DFT results

When orthorhombic copper iron sulfide (space group Pna2₁, orthorhombic) is calculated with r2SCAN meta-GGA, the volume is 18 Å³ per atom. In the lab, CuFeS2 (I-42d) shows a volume of 18.22 Å³/atom (diffraction).